Calculations on C4H5F3O3 (#2) (external pressure of 6 GPa) with HSE06+D3 yield a theoretical Eg^dir of 6.768 eV and a hole effective mass (harmonic mean over directions) of 1.990 m0.
With vdW-DF, we obtain for Mg3Pb2HgS6 (P3m1) a theoretical Eg^dir of 1.686 eV.
With DFT-HSE06, we obtain for NiO2F2 (P-1) a theoretical Eg^dir of 2.208 eV.
Calculations on ZrSiC2 (P3m1) (+2.4% biaxial strain in the (0001) plane, other dimensions held) with DFT-HSE06 yield a theoretical Eg^dir of 1.684 eV.
With DFT-HSE06, we obtain for AgTaF6 (P42/mcm) a theoretical Eg^dir of 5.719 eV, an elastic stiffness c11 of 41.70 GPa, an elastic stiffness c12 of 22.68 GPa, an elastic stiffness c13 of 19.99 GPa, an elastic stiffness c33 of 37.97 GPa and an elastic stiffness c44 of -1.89 GPa.
With evGW@r2SCAN, we obtain for stannite CdCu2SiTe4 ((110) biaxial strain, ε = +3%) a theoretical Eg^dir of 0.681 eV.
Calculations on C5H5N3O (P-1) (at 2 GPa) with revPBE0 yield a theoretical Eg^dir of 4.503 eV.
With DFT (LDA), we obtain for the titanium platinum tin silicide Ti2Pt2SnSi (#115) (keeping the Ti2Pt2GeSi lattice) a theoretical Eg^dir of 0.864 eV.
With DFT-r2SCAN, we obtain for Cd2SSe (#160) ((0001) biaxial strain, ε = +1.5%) a theoretical Eg^dir of 1.136 eV.
Calculations on ZnS (P3m1) (+1.8% shear strain between [0001] and [1-100]) with DFT-HSE06 yield a theoretical Eg^dir of 3.389 eV. In experiments on unstrained ZnS (β, F-43m), the band gap is 3.6 eV (0 K).
Calculations on PbSrSO6 (#149) with DFT-HSE06 yield a theoretical Eg^dir of 3.143 eV.
Calculations on ZnTe (P6422) (-2.4% uniaxial strain along [1-100], other dimensions held) with DFT-HSE06 yield a theoretical Eg^dir of 1.553 eV. In the lab, unstrained ZnTe (F-43m) shows a band gap of 2.39 eV (2 K).
Calculations on GeC2N4 (#224) with HSE12s yield a theoretical Eg^dir of 5.732 eV.
Calculations on the zinc mercury telluride ZnHgTe2 (#156) ((11-20) biaxial strain, ε = -3%) with DFT-PBEsol (remark: doubtful: the gap is so narrow that the bands may be crossed or inverted) yield a theoretical Eg^dir of 0.049 eV.
Calculations on the strontium tantalum oxide Sr2Ta2O7 (#36) with TASK yield a theoretical Eg^dir of 3.981 eV. Measurements on Sr2Ta2O7 (Cmcm) find a band gap of 4.5 eV.
With DFT (LDA), we obtain for Ta2O5 (C2/m) a theoretical Eg^dir of 3.294 eV. Experiment gives Ta2O5 (Amm2) a band gap of 4.0 eV (powder, diffuse reflectance).
With AM05, we obtain for Na2CdGeS4 (I-42m) a theoretical Eg^dir of 1.912 eV.
Calculations on the beryllium mercury zinc sulfide BeHgZnS3 (#44) ((100) biaxial strain, ε = +1.5%) with DFT-r2SCAN yield a theoretical Eg^dir of 1.545 eV.
Calculations on a two-dimensional (2D) nanosheet of In2TeSe (#8) (layer count 1) with HISS yield a theoretical Eg^dir of 2.745 eV and a hole effective mass (harmonic mean over directions) of 0.655 m0.
Calculations on Ca2PdPtH8 (C2/m) with DFT-r2SCAN yield a theoretical Eg^dir of 2.080 eV.
With DFT-HSE06, we obtain for the mercury selenide HgSe (#154) a theoretical Eg^dir of 2.128 eV. Measurements on HgSe (F-43m) find a band gap of 0.0 eV (zero-gap material).
With DD-PBE0, we obtain for C6H8N8O8 (#12) (external pressure of 1.5 GPa) a theoretical Eg^dir of 2.845 eV.
With DFT-HSE06, we obtain for SiSn (#186) a theoretical Eg^dir of 0.935 eV.
With DFT-HSE06, we obtain for the (001) surface of KAlS2 (C2/c) (10.1 Å film) a theoretical Eg^dir of 4.233 eV.